First-principles data

[r²SCAN] AlAsO4 [Cmmm], at 600 K: phonon thermal conductivity (κph) = 21 W m-1 K-1, isotope-pure lattice thermal conductivity (LTC) = 21 W m-1 K-1, lattice thermal conductivity including grain-boundary scattering (100 nm grains) = 14 W m-1 K-1, lattice thermal diffusivity = 5.1 mm²/s, isochoric heat capacity per unit volume = 4.08 MJ/(m³ K), anharmonic phonon linewidth as a percentage of phonon frequency (weighted by heat capacity) = 1.9
[r2SCAN+rVV10] RbFeS2 [C2/c, #15], calculated at 300 K: phonon thermal conductivity along the a axis = 1.5 W m-1 K-1, κ_lat (b axis) = 0.82 W m-1 K-1, κL along c = 4.2 W m-1 K-1
[r2SCAN+rVV10] PbBi4Te7 [P-3m1, #164], calculated at 300 K: phonon thermal conductivity along the a axis = 1.6 W m-1 K-1, κ_lat (b axis) = 1.6 W m-1 K-1, κL along c = 0.52 W m-1 K-1; vs experiment: thermal conductivity 1.71 W/(m K) (in the basal plane, 295 K, less the electrons' part, phonon part of the measured thermal conductivity), thermal conductivity 0.52 W/(m K) (along c, 295 K, less the electrons' part, phonon part of the measured thermal conductivity)
[r²SCAN] PbAs2O4 [P21/c], at 300 K: phonon thermal conductivity (κph) = 1.0 W m-1 K-1, isotope-pure lattice thermal conductivity (LTC) = 1.0 W m-1 K-1, lattice thermal conductivity including grain-boundary scattering (100 nm grains) = 0.85 W m-1 K-1, lattice thermal diffusivity = 0.55 mm²/s, isochoric heat capacity per unit volume = 1.89 MJ/(m³ K), anharmonic phonon linewidth as a percentage of phonon frequency (weighted by heat capacity) = 3.1